When $\mathrm{As_{O}}$ in indium gallium zinc oxide in R3m (at (0, 0, 0.36), Wyckoff 3a) is calculated with HSE (remark: further charges may be stable), the acceptor ionization energy (0/1−) is 2.50 eV and the (0/1−) charge transition level below the CBM is 0.53 eV. We ran r2SCAN+U on RbMnO$_2$ in P-1 and found that its effective mass of holes at 5° to the ab-plane normal is 17 m_0. We ran HSE on Li$_2$ZnGeSe$_4$ in Pmn2$_1$ and found that its computed bandgap is 2.4 eV. As measured, Li2ZnGeSe4 (Pc) has a band gap of 2.5 eV (powder, diffuse reflectance). When RbLiZnS2 in C2/c (+3% biaxial strain in the (100) plane) is calculated with OFR2, the volume per atom is 22 A^3/atom. We ran r²SCAN on Ga2GeO4 in Ama2 (remark: signs depend on the cell's orientation) and found that its ionic part of the EO coefficient r$_{51}$ is 3.62 pm/V, its ionic part of the EO coefficient r$_{33}$ is 1.80 pm/V, its ionic part of the EO coefficient r$_{13}$ is 1.55 pm/V, its ionic part of the EO coefficient r$_{23}$ is 1.60 pm/V and its ionic part of the EO coefficient r$_{42}$ is 1.20 pm/V. We ran GGA-PBEsol on Nb$_2$RhCo in P4/mmm (remark: doubtful) and found that its Fermi-surface average of v$_F$ is 3.839 10⁵ m/s. When Mn$_3$FeAl$_4$ in P4/mmm is calculated with r²SCAN (remark: has imaginary modes; without LO-TO splitting), the highest phonon wavenumber at q = 0 (without LO–TO splitting) is 334 1/cm. We ran GGA-PBEsol on Mg$_2$HfZr$_3$N$_6$ in C2 and found that its G is 156 GPa and its Young's modulus E is 380 GPa.